With r2SCAN, we obtain for Ni3In2Sn intermetallic (P6/mmm, #191) a ρ × λ parallel to the c axis of 7.274 10⁻¹⁶ Ω m².

With r2SCAN, we obtain for Ta2NbFe3 (P4/mmm) a spontaneous magnetization of 0.40 T and a spin polarization ratio at the Fermi level of 64 %.

Calculations on PbUBr6 (C2/c) with r²SCAN+rVV10 yield a Pb 6s orbital occupancy per atom of 2.0, an occupied Pb 6s band center relative to the valence band maximum of -7.06 eV, a Pb 6p orbital occupancy per atom of 1.3, a U 6d orbital occupancy per atom of 2.2, a U 5f orbital occupancy per atom of 2.8 and an occupied U 5f band center relative to the valence band maximum of -0.73 eV.

With r²SCAN+SOC, we obtain for electrons in Ag2CdSiSe2S2 (C2, #5) a Seebeck coefficient (1e+18 cm⁻³ doping, 900 K) of -420 μV K⁻¹, a Seebeck coefficient (1e+19 cm⁻³ doping, 900 K) of -231 μV K⁻¹ and a Seebeck coefficient (1e+20 cm⁻³ doping, 900 K) of -86 μV K⁻¹.

With r2SCAN, we obtain for BaCaAu2Ag2 intermetallic (P-3m1, #164) (at a pressure of 2 GPa) a calculated band gap of 0.00 eV.

Calculations on CdBeSe2 (I-42d) with r2SCAN yield an electron band mass of 0.20 mₑ.

With r2SCAN, we obtain for TaCo3 intermetallic (Pmmn, #59) a polycrystalline P-wave velocity of 5.244 km s⁻¹, a transverse acoustic velocity v_T in polycrystalline form of 2.709 km s⁻¹ and a Debye temperature from elastic wave velocities of 391.9 K.

With r²SCAN, at 300 K with vibrations, we obtain for UCoNi intermetallic (Imma, #74) a phonon-corrected volume V at room temperature from the r2SCAN meta-GGA of 14.27 A^3/atom.

Calculations on Ru on Hf's site in amorphous La2Hf2O7 (mean over sites) with HSE06 (remark: this method missed its lab check; a learned potential made the glass) yield an E_t − E_V, vertical transition 0 → -1 of 3.88 eV, an E_C − E_t, vertical transition 0 → -1 of 1.45 eV, an E_t − E_V, vertical transition -1 → 0 of 1.68 eV, an E_C − E_t, vertical transition -1 → 0 of 3.65 eV, an E_t − E_V, vertical transition -1 → -2 of 4.54 eV and an E_C − E_t, vertical transition -1 → -2 of 0.79 eV.

Calculations on C10H16N2O3S4 (C2/c, #15) with r²SCAN+rVV10 yield an average volume per atom of 10.1 A^3/atom. As measured, it has a volume of 11.05 Å³/atom (300 K, diffraction).

With r2SCAN, we obtain for Y2Fe2C3 (C2/m) an electronic density of states at the Fermi level N(E_F) of 0.45 per eV per atom.

Calculations on holes in CaLaCuSe2S (Cmcm) with r²SCAN+SOC yield a Seebeck coefficient (1e+18 cm⁻³ doping, 900 K) of 767 μV K⁻¹, a Seebeck coefficient (1e+19 cm⁻³ doping, 900 K) of 574 μV K⁻¹, a Seebeck coefficient (1e+20 cm⁻³ doping, 900 K) of 378 μV K⁻¹ and a Seebeck coefficient (1e+21 cm⁻³ doping, 900 K) of 192 μV K⁻¹.

Calculations on Mn3Co8Si5 (Pm-3m) with r2SCAN yield a square root of the per-axis mean-square displacement (MSD) of Mn at 298 K of 0.057 Å, a square root of the per-axis mean-square displacement (MSD) of Co at 298 K of 0.058 Å and a square root of the per-axis mean-square displacement (MSD) of Si at 298 K of 0.062 Å.

Calculations on O on N's site in β-Si3N4 (P63/m) with HSE06 (remark: the host may rearrange around O_N(-1)) yield a metastable trap level E_t − E_v (0/−) of 3.75 eV and a metastable trap depth E_c − E_t (0/−) of 2.02 eV.

With r²SCAN+rVV10, we obtain for As22Sb34Se44 glass (remark: a learned potential made the glass; this method failed its lab check; its conductivities tend to be low) a thermal conductivity at 600 K from Allen-Feldman theory of 0.162 W/m·K.

With RPBE, we obtain for the (001) surface of Ba5Sb2Te (Cmcm) an adsorption energy of intact N2 (RPBE) of -0.60 eV.

Calculations on HfTiMoCo (P4mm) with r2SCAN yield a formation energy of -0.18 eV atom⁻¹.

Calculations on YPdZn (P-62m) with r2SCAN yield an ε_2^inter(0.5 eV) of 115, an ε_2^inter(0.75 eV) of 67, an ε_2^inter(1 eV) of 30, an ε_2^inter(1.25 eV) of 27, an ε_2^inter(1.5 eV) of 16 and an ε_2^inter(2 eV) of 11.

Calculations on InAlPSb (P3m1) with r2SCAN yield an electron band mass of 0.10 mₑ.

Calculations on the calcium nickel boride CaNi5B2 (Immm, #71) with r2SCAN yield a magnetic moment of 0.00 Bohr magnetons per atom.

With rev-vdW-DF2, we obtain for Cs2AgBiCl6 double perovskite (Fm-3m) (-0.8% biaxial strain in the (001) plane) a strain energy E_s of 0.697 meV per atom and an average of the two in-plane principal stresses (tension taken as positive) of -0.451 GPa.

With HSE06, we obtain for the strontium indium selenide Sr2In2Se5 (Ima2, #46) a calculated band gap of 0.83 eV.

With r²SCAN+rVV10, we obtain for the cesium zinc titanium sulfide Cs2ZnTiS4 (Fddd, #70) a Cs 5p orbital occupancy per atom of 6.0, an occupied Cs 5p band center relative to the valence band maximum of -7.35 eV, a Zn 3d orbital occupancy per atom of 10, an occupied Zn 3d band center relative to the valence band maximum of -5.88 eV, a Ti 3d orbital occupancy per atom of 2.7 and a S 3p orbital occupancy per atom of 4.9.

Calculations on CuYSn (P63mc) with PBEsol yield a lowest zone-center optical phonon frequency (negative if imaginary) of 103.0 cm-1.